Simulation summary

BaY2O2 (I4/mmm) was studied in SevenNet-l3i5 (machine-learned potential) (remark: doubtful: it relaxed to a cell whose proportions differ from the given one's by over 8%), where its shear modulus (Hill average) equals 34.52 GPa, its Young's modulus (Hill average) equals 90.83 GPa, its elastic constant C11 equals 130.6 GPa, its elastic constant C12 equals 51.72 GPa, its elastic constant C13 equals 56.22 GPa and its elastic constant C33 equals 151.3 GPa. Within EAM (force field), Ti3Ni13 (P-6m2) is found to have a shear modulus (Hill average) of 60.80 GPa, a Young's modulus (Hill average) of 160.5 GPa, an elastic constant C11 of 244.7 GPa, an elastic constant C12 of 122.9 GPa, an elastic constant C13 of 83.58 GPa and an elastic constant C33 of 266.0 GPa. Within PET-MAD-S 1.6 (machine-learned potential), tetragonal HfTiNbPb (P4mm) is found to have a shear modulus (Hill average) of 36.84 GPa, a Young's modulus (Hill average) of 99.04 GPa, an elastic constant C11 of 135.6 GPa, an elastic constant C12 of 112.5 GPa, an elastic constant C13 of 74.31 GPa and an elastic constant C33 of 161.1 GPa. Within SevenNet-l3i5 (machine-learned potential), orthorhombic Ca2PdO4 (Cmmm) is found to have a shear modulus (Hill average) of 48.53 GPa, a Young's modulus (Hill average) of 124.3 GPa, a Poisson's ratio (Hill average) of 0.281, a longitudinal speed of sound in a polycrystal of 6.302 km/s, a transverse speed of sound in a polycrystal of 3.480 km/s and an elastic Debye temperature of 469.9 K. V5Fe2Ru (Cmmm) was studied in PET-OMat-S (machine-learned potential), where its shear modulus (Hill average) equals 91.84 GPa, its Young's modulus (Hill average) equals 239.3 GPa, its highest zone-centre vibration of the computed cell equals 312.1 cm⁻¹, its energy of mixing from V5Ru3 and V5Fe3 in the Cmmm structure equals 9.452 meV/atom, its Poisson's ratio (Hill average) equals 0.303 and its longitudinal speed of sound in a polycrystal equals 6.502 km/s. Within Stillinger-Weber (force field), trigonal Hg4SSe3 (P3m1) is found to have a shear modulus (Hill average) of 20.01 GPa, a Young's modulus (Hill average) of 53.58 GPa, an elastic constant C11 of 83.81 GPa, an elastic constant C12 of 43.51 GPa, an elastic constant C13 of 39.15 GPa and an elastic constant C33 of 87.49 GPa. Within PET-OMat-S (machine-learned potential), ScFe3B2 (P6/mmm) is found to have a shear modulus (Hill average) of 75.68 GPa, a Young's modulus (Hill average) of 202.0 GPa, an elastic constant C11 of 303.6 GPa, an elastic constant C12 of 179.3 GPa, an elastic constant C13 of 174.2 GPa and an elastic constant C33 of 211.5 GPa. tetragonal MnIr2Zn (P4/mmm) was studied in MACE-MPA-0 (machine-learned potential) (remark: not the ground state), where its shear modulus (Hill average) equals 63.86 GPa, its Young's modulus (Hill average) equals 172.5 GPa, its elastic constant C11 equals 337.9 GPa, its elastic constant C12 equals 46.90 GPa, its elastic constant C13 equals 189.3 GPa and its elastic constant C33 equals 213.7 GPa. Ti5W4Ir (P4/mmm) was studied in PET-OMAD-S (machine-learned potential), where its shear modulus (Hill average) equals 40.39 GPa, its Young's modulus (Hill average) equals 113.1 GPa, its elastic constant C11 equals 229.1 GPa, its elastic constant C12 equals 182.6 GPa, its elastic constant C13 equals 158.7 GPa and its elastic constant C33 equals 247.9 GPa. Within PET-OMAD-S (machine-learned potential), TaNb2Si2Ge4 (P1) is found to have a shear modulus (Hill average) of 110.5 GPa, a Young's modulus (Hill average) of 268.3 GPa, a highest zone-centre vibration of the computed cell of 343.1 cm⁻¹, an energy of mixing from TaNb2Ge6 and TaNb2Si6 in the C222 structure of 12.21 meV/atom, a Poisson's ratio (Hill average) of 0.214 and a longitudinal speed of sound in a polycrystal of 5.952 km/s. Within MACE-MPA-0 (machine-learned potential), rhombohedral Mg7S5SeTe (R3m) is found to have a shear modulus (Hill average) of 40.51 GPa, a Young's modulus (Hill average) of 100.9 GPa, an elastic constant C11 of 117.5 GPa, an elastic constant C12 of 40.47 GPa, an elastic constant C13 of 38.13 GPa and an elastic constant C33 of 127.5 GPa. In the lab, Ti (P6/mmm) shows a shear modulus of 60 GPa (polycrystal, resonant ultrasound), a Young's modulus of 152 GPa (polycrystal, resonant ultrasound), a C11 of 178.9 GPa (300 K, measured polycrystal stiffness), a C12 of 90.2 GPa (300 K, measured polycrystal stiffness), a C13 of 60.8 GPa (300 K, measured polycrystal stiffness) and a C33 of 228.4 GPa (300 K, measured polycrystal stiffness). Within PET-OMat-S (machine-learned potential), ω-Ti is found to have a shear modulus (Hill average) of 62.95 GPa, a Young's modulus (Hill average) of 157.7 GPa, an elastic constant C11 of 203.0 GPa, an elastic constant C12 of 85.94 GPa, an elastic constant C13 of 29.12 GPa and an elastic constant C33 of 259.4 GPa. Within r2SCAN, rhombohedral BaGeO3 (R-3m) (lattice parameters set to BaSiO3 values) is found to have a shear modulus (Hill average) of 101.3 GPa, a Young's modulus (Hill average) of 260.3 GPa, an elastic constant C11 of 328.4 GPa, an elastic constant C12 of 125.8 GPa and an elastic constant C13 of 114.2 GPa. Within SevenNet-l3i5 (machine-learned potential), trigonal SrIrO6I (P312) is found to have a shear modulus (Hill average) of 31.23 GPa, a Young's modulus (Hill average) of 83.35 GPa, an elastic constant C11 of 156.4 GPa, an elastic constant C12 of 95.51 GPa, an elastic constant C13 of 55.07 GPa and an elastic constant C33 of 87.90 GPa. hexagonal YRu2Ga3 (P6/mmm) was studied in PET-MAD-S 1.6 (machine-learned potential), where its shear modulus (Hill average) equals 63.35 GPa, its Young's modulus (Hill average) equals 164.9 GPa, its elastic constant C11 equals 187.9 GPa, its elastic constant C12 equals 98.43 GPa, its elastic constant C13 equals 102.2 GPa and its elastic constant C33 equals 291.3 GPa. Within SevenNet-l3i5 (machine-learned potential), cubic Cu2CdO4 (Fd-3m) is found to have a shear modulus (Hill average) of 20.41 GPa, a Young's modulus (Hill average) of 58.38 GPa, an elastic constant C11 of 145.9 GPa, an elastic constant C12 of 135.8 GPa, an elastic constant C44 of 46.62 GPa and a highest zone-centre vibration of the computed cell of 575.7 cm⁻¹. Within PBEsol, monoclinic AgSn2Br5 (C2/c) is found to have a shear modulus (Hill average) of 8.85 GPa, a Young's modulus (Hill average) of 23.81 GPa, a Poisson's ratio (Hill average) of 0.345, a longitudinal speed of sound in a polycrystal of 2.587 km/s and a transverse speed of sound in a polycrystal of 1.260 km/s. Within PET-OMAD-S (machine-learned potential), monoclinic Sc5GaN6 (P2/m) is found to have a shear modulus (Hill average) of 139.6 GPa, a Young's modulus (Hill average) of 337.8 GPa, a Poisson's ratio (Hill average) of 0.210, a longitudinal speed of sound in a polycrystal of 8.880 km/s, a transverse speed of sound in a polycrystal of 5.383 km/s and an elastic Debye temperature of 799.5 K. Within PET-OMat-S (machine-learned potential), InGa5P3Sb3 (P3m1) is found to have a shear modulus (Hill average) of 27.88 GPa, a Young's modulus (Hill average) of 70.68 GPa, an elastic constant C11 of 87.69 GPa, an elastic constant C12 of 31.14 GPa, an elastic constant C13 of 27.61 GPa and an elastic constant C33 of 109.8 GPa. cubic Sc4SbAs3 (Pm-3m) was studied in LDA, where its shear modulus (Hill average) equals 53.51 GPa, its Young's modulus (Hill average) equals 134.4 GPa, its highest zone-centre vibration of the computed cell equals 303.5 cm⁻¹, its energy of mixing from ScSb and ScAs in the Fm-3m structure equals 50.73 meV/atom, its Poisson's ratio (Hill average) equals 0.256 and its longitudinal speed of sound in a polycrystal equals 5.514 km/s. Within MACE-MPA-0 (machine-learned potential), triclinic InGaAs2O8 (P-1) is found to have a shear modulus (Hill average) of 93.79 GPa, a Young's modulus (Hill average) of 238.0 GPa, a Poisson's ratio (Hill average) of 0.269, a longitudinal speed of sound in a polycrystal of 7.025 km/s, a transverse speed of sound in a polycrystal of 3.949 km/s and an elastic Debye temperature of 594.8 K. Within MACE-MPA-0 (machine-learned potential), orthorhombic CrCo2 (Immm) is found to have a shear modulus (Hill average) of 123.4 GPa, a Young's modulus (Hill average) of 318.2 GPa, a highest zone-centre vibration of the computed cell of 236.6 cm⁻¹, a Poisson's ratio (Hill average) of 0.289, a longitudinal speed of sound in a polycrystal of 6.887 km/s and a transverse speed of sound in a polycrystal of 3.752 km/s. trigonal CsGeP (P3m1) was studied in PBEsol, where its shear modulus (Hill average) equals 20.83 GPa, its Young's modulus (Hill average) equals 52.29 GPa, its elastic constant C11 equals 70.60 GPa, its elastic constant C12 equals 18.94 GPa and its elastic constant C13 equals 22.09 GPa. Within rVV10, monoclinic C3BrN (P21/m) is found to have a shear modulus (Hill average) of 7.35 GPa, a Young's modulus (Hill average) of 19.08 GPa and a Poisson's ratio (Hill average) of 0.298. Within PET-MAD-S 1.6 (machine-learned potential), CuInSeS (Pmm2) (3 + 3 superlattice) is found to have a shear modulus (Hill average) of 23.14 GPa, a Young's modulus (Hill average) of 61.94 GPa, a Poisson's ratio (Hill average) of 0.338, a longitudinal speed of sound in a polycrystal of 4.240 km/s, a transverse speed of sound in a polycrystal of 2.096 km/s and an elastic Debye temperature of 247.0 K. monoclinic CoNi2Fe3 (C2/m) was studied in EAM (force field), where its shear modulus (Hill average) equals 48.12 GPa, its Young's modulus (Hill average) equals 129.5 GPa, its highest zone-centre vibration of the computed cell equals 296.9 cm⁻¹, its Poisson's ratio (Hill average) equals 0.345, its longitudinal speed of sound in a polycrystal equals 4.932 km/s and its transverse speed of sound in a polycrystal equals 2.397 km/s. Within WC, trigonal RbLiPdF6 (P312) is found to have a shear modulus (Hill average) of 12.00 GPa, a Young's modulus (Hill average) of 31.67 GPa, an elastic constant C11 of 45.59 GPa, an elastic constant C12 of 21.49 GPa and an elastic constant C13 of 20.83 GPa. Within PET-MAD-S 1.6 (machine-learned potential), rhombohedral In2GaAl2N5 (R3m) is found to have a shear modulus (Hill average) of 83.63 GPa, a Young's modulus (Hill average) of 215.9 GPa, an elastic constant C11 of 302.6 GPa, an elastic constant C12 of 108.3 GPa, an elastic constant C13 of 89.09 GPa and an elastic constant C33 of 375.7 GPa. LiNbO3-type MgTiO3 (R3c) was studied in SevenNet-0 (machine-learned potential), where its shear modulus (Hill average) equals 64.39 GPa, its Young's modulus (Hill average) equals 169.2 GPa, its elastic constant C11 equals 270.9 GPa, its elastic constant C12 equals 119.3 GPa, its elastic constant C13 equals 88.99 GPa and its elastic constant C33 equals 234.9 GPa. MgH2 (Pnma) was studied in PBEsol, where its shear modulus (Hill average) equals 33.36 GPa, its Young's modulus (Hill average) equals 85.67 GPa, its energy relative to the rutile structure equals 48.08 meV/atom, its Poisson's ratio (Hill average) equals 0.284 and its longitudinal speed of sound in a polycrystal equals 7.838 km/s. Within PET-MAD-S 1.6 (machine-learned potential), trigonal W3TiC2Ge2 (P3m1) (lattice parameters set to Nb3TiC2Ge2 values) is found to have a shear modulus (Hill average) of 73.70 GPa, a Young's modulus (Hill average) of 187.9 GPa, an elastic constant C11 of 227.3 GPa, an elastic constant C12 of 96.62 GPa, an elastic constant C13 of 101.5 GPa and an elastic constant C33 of 199.8 GPa. orthorhombic Ca3MgAsSe2Cl (Immm) was studied in PET-OMAD-S (machine-learned potential), where its shear modulus (Hill average) equals 29.84 GPa, its Young's modulus (Hill average) equals 74.12 GPa, its highest zone-centre vibration of the computed cell equals 235.9 cm⁻¹, its energy of mixing from Ca4AsSe2Cl and Mg4AsSe2Cl in the I4/mmm structure equals 28.55 meV/atom, its Poisson's ratio (Hill average) equals 0.242 and its longitudinal speed of sound in a polycrystal equals 4.952 km/s.